Computed values

PBEsol, from the optical spectrum run on AuCaP2Zn (P3m1), wavelength: 633, thickness: 10 finished: intraband plasma energy ħω_p = 3.58 eV
SevenNet-l3i5 (machine-learned potential) run on Al2C2Ca (P-3m1) finished: formation energy from the elements = -0.28 eV/atom
LAK run on antifluorite Mg2Sn (Fm-3m), at 0.5 GPa finished: mean atomic volume = 26.3 Å³/atom [measured: Mg2Sn (Fm-3m) at ambient pressure: volume 25.80 Å³/atom (diffraction)]
DFT (r2SCAN) run on NaMgN (P213) finished: net magnetization = 0.00 μB per atom